Crystal, Space group, Case, Theory, Calculated energy gap [eV], lab value
ordered RhSn0.5Si0.5, "Pmmn, #59", -, r²SCAN, 0.0, -
PbZn4Te2Se3, "Cm, #8", on the lattice of PbCd4Te2Se3, r²SCAN, 1.5, -
intermetallic Y3Au2Cd3, "P-62m, #189", -, r²SCAN, 0.0, -
ordered In0.375Ga0.625As, "R3m, #160", on the lattice of In3Ga5P8, PBE0-1/3+SOC, 2.2, -
RbTl2TaTe4, I222, -, HSE, 0.0, -
calcium lead selenide CaPbSe2, "P4/mmm, #123", on the lattice of SrPbSe2, rSCAN, 1.2, -
ordered Cd0.5Zn0.5Te, "P3m1, #156", -, GW (G₀W₀@r2SCAN), 1.9, -
thallium cerium indium chloride TlCeIn2Cl6, "R3, #146", -, HSE, 4.2, -
Hf(CN2)2, "Pbcn, #60", -, DD-RSH-CAM with spin-orbit coupling, 5.1, -
Ba2YTaO6, I4/m, -, HSE, 5.1, "Ba2YTaO6 (Fm-3m): band gap = 4.6 eV (powder, diffuse reflectance)"
Hf2Ti2Se7Te, Pm, -, r²SCAN, 0.0, -
Li6CrBr8, I4/mmm, -, r2SCAN+U, 1.0, -